First-principles data

Crystal, Symmetry, Case, Functional, Remark, Cell volume per atom [Å³/atom], experiment
AgIn2Se4, I-4, -, r2SCAN+rVV10, -, 27.3, -
AgMg2AlSe4, I-42m, -, hybrid DFT (HSE06), -, 25.6, -
HfMoS2Te2, P3m1, -, DFT (LDA), -, 22.1, -
Y2BeO4, I4/mmm, -, DFT (r2SCAN), -, 10.3, Y2BeO4 (Pnma): volume 12.98 Å³/atom (diffraction)
PbO2, I4/m, -, DFT (r2SCAN), -, 17.7, PbO2 (P42/mnm): volume 13.88 Å³/atom (diffraction)
La4Zn, I4/mmm, -, DFT (r2SCAN), -, 33.7, -
Ca2Ag3AsO6, C2/m, -, DFT (r2SCAN), -, 14.5, -
ordered PbSe0.5Te0.5, Pmn2_1, -, rev-vdW-DF2, -, 32.2, -
FePtPdMn, I-4m2, -, PET-OMat-S (machine-learned potential), -, 14.4, -
ordered Sr0.5Ca0.5Cl, R-3m, -, DFT (LDA), -, 33.4, -
Ti2WAl3, Cmmm, -, N12, -, 15.5, -
SrZr0.75Sn0.25O3, I4/mcm, random alloy, DFT (r2SCAN), "The cell didn't keep the structure that is given, since the atoms of one kind of site moved 0.35 Å together, so its values are those of a distorted form", 13.8, -
ordered Zn0.5Cd0.5Se, R3m, -, optPBE-vdW, -, 27.0, -
MoCu3, Pmmn, -, SevenNet-0 (machine-learned potential), -, 12.7, -
NbSiC2, P63mc, -, PET-OMAD-S (machine-learned potential), -, 12.2, -
NaLaRu2O8, P1, -, DFT (r2SCAN), -, 13.3, -
B2 TiRu, Pm-3m, -, DFT-PBE, -, 14.6, volume 14.47 Å³/atom (diffraction)
Co2Al3, P-3m1, -, DFT (r2SCAN), -, 13.3, -
Fe2NbSn, Fm-3m, -, DFT (r2SCAN), -, 14.9, -
Fe6SiGe2, P-62m, -, optB88-vdW, -, 12.2, -
SrSc2O4, Fd-3m, -, rigid-ion Morse (force field), -, 14.4, -
Zn2InPN4, Pmn21, -, DFT (r2SCAN), -, 11.5, -
MoCrSb4, Cm, (001)-plane biaxial strain: -1.2%, PET-OMat-S (machine-learned potential), -, 20.7, -
Sr4GeTeI2, P2/m, under uniaxial strain of +1.5% in the [100] direction, rev-vdW-DF2, -, 38.7, -